DFT results

We ran PBEsol on BiLi2Na [No. 225] (same cell size and shape as NaLi2Sb) and found that its calculated VBM–CBM gap is 0.4 eV.
We ran PBEsol on SrMg2N2 [P-3m1] and found that its ρ_calc is 3.836 g cm⁻³, its mean NN distance is 2.270 Å, its a is 3.605 Å, its c is 6.318 Å and its average distance from the Sr site to its 6 nearest neighbors is 2.722 Å. When SrMg2N2 (P-3m1) is measured, a = 3.622, c = 6.359 Å.
We ran r2SCAN on CsTl4F5 [Cmcm] and found that its formation enthalpy is -2.0 eV per atom.
When WTiN2 [No. 187] (same cell size and shape as HfWN2) is calculated with r2SCAN, the lowest q = 0 optical phonon frequency ν_opt (minus sign if imaginary) is 170.6 cm^-1.
When AgF2 [No. 92] is calculated with r2SCAN, the formation energy with respect to competing phases is 21 meV atom⁻¹.
We ran r2SCAN on InTi2N MAX phase and found that its formation enthalpy is -1.2 eV per atom.
When ordered Ge0.25Si0.75 [No. 42] (ε_[100] = +1%, uniaxial) is calculated with r2SCAN, the maximum first-shell Ge–neighbour separation r_max is 2.430 Å and the mean ε_trans is -0.200 %.
When TaLa2N3S [No. 129] is calculated with PBE, the ρ_calc is 7.54 g cm⁻³, the formation energy with respect to competing phases is -75 meV atom⁻¹ and the atomisation energy per atom is 6.69 eV per atom.
We ran LAK on AlAs (remark: without LO-TO splitting) and found that its highest Γ-point phonon frequency is 363 cm^-1. Experimentally, AlAs (F-43m) has a highest zone-centre phonon of 363 cm⁻¹ (zinc blende, Raman).
We ran r2SCAN on SnClF [Pnma] and found that its ρ_calc is 4.10 g cm⁻³, its formation energy with respect to competing phases is -9 meV atom⁻¹ and its atomisation energy per atom is 3.61 eV per atom.
We ran HSE06 on LaFrO2 [No. 152] and found that its ε(0) is 11.
When NiAs-type MoN [No. 194] (spin-paired calculation) is calculated with r2SCAN, the ρ_calc is 9.17 g cm⁻³, the atomisation energy per atom is 5.69 eV per atom and the Fermi-level density of states is 0.446 per eV per atom. When MoN (phase not stated) is measured, the density is 9180 kg/m³.